First-principles data

MnCrB2 (space group No. 38) (double counting: fixed, kelvin: 600) was studied in PBEsol+DMFT at 600 K with a fixed double counting, paramagnetic, where its paramagnet's gap by DMFT equals 0.0 eV, its lasting local moment by DMFT equals 1.4 μB and its instantaneous local moment by DMFT equals 2.30 μB. Within DFT (PBE), Be5NiC (space group No. 123) is found to have a density of 3.54 g/cm³, an energy above competing phases of 82 meV/atom, a cohesive energy of 4.66 eV/atom and a states at Fermi level of 0.10 per eV per atom. Within r2SCAN meta-GGA, Eu3SbN (space group No. 221) is found to have a density of 7.79 g/cm³, a cohesive energy of 4.01 eV/atom and a states at Fermi level of 0.60 per eV per atom. Within r2SCAN meta-GGA, Cd3Zr (space group No. 221) (remark: the magnetic order is undecided) is found to have a largest atomic moment of 0.34 μB, a magnetisation of 0.00 T, a size of the spin polarisation at Fermi level of 0.0 % and a lead of parallel spins over the best other order of -3 meV per magnetic atom. Within DFT (PBE), Ga8Pt4K (space group No. 87) is found to have a net magnetic moment of 0.0 μB per atom. NbZrC2 (space group No. 194) was studied in DFT (PBEsol), where its volume equals 12 Å³ per atom. strontium hydride(111) (space group No. 225) (slab thickness = 16.9 Å) was studied in HSE06@PBE, where its theoretical band gap equals 2.2 eV. Within r2SCAN meta-GGA, Mg6SbPN2 (space group No. 121) (remark: without LO-TO splitting) is found to have a highest zone-center phonon frequency of 509 cm⁻¹. Within r2SCAN meta-GGA, Al2Ga3Sc (space group No. 164) is found to have a formation energy of -0.3 eV per atom. Nb3B3C (space group No. 63) was studied in r2SCAN meta-GGA, where its density equals 7.32 g/cm³, its cohesive energy equals 7.28 eV/atom and its states at Fermi level equals 0.22 per eV per atom. Within r2SCAN meta-GGA, TaW (space group Cmme) (-0.5% biaxial strain in the (100) plane) is found to have a lattice constant a of 3.243 Å, a lattice constant b of 4.597 Å, a lattice constant c of 9.024 Å, a density of 18.01 g/cm³, a mean distance to the nearest neighbour of 2.738 Å and a shortest distance from Ta to its first shell of neighbours of 2.777 Å. Experiment gives AgAl (R-3m) a volume of 17.18 Å³/atom (diffraction). Within EAM (force field), AgAl (space group No. 123) (superlattice with a 3 + 3 repeat) is found to have a volume of 17 Å³ per atom. Within DFT (PBE), magnesium cyanamide (space group No. 166) ((0001) biaxial strain, ε = -1.2%) is found to have a volume of 11 Å³ per atom. MnLi2S2 (space group No. 24) was studied in DFT (PBEsol), where its density equals 2.56 g/cm³. Experiment gives ZnTe (P63mc) a band gap of 2.3 eV (nanostructure, micro-photoluminescence of single nanowires at room temperature). Within HSE06@PBE, hexagonal zinc telluride (space group No. 186) (4.5 GPa) is found to have a theoretical band gap of 2.5 eV. Within r²SCAN+rVV10, AlInS2 (space group No. 15) is found to have a formation energy of -0.9 eV per atom.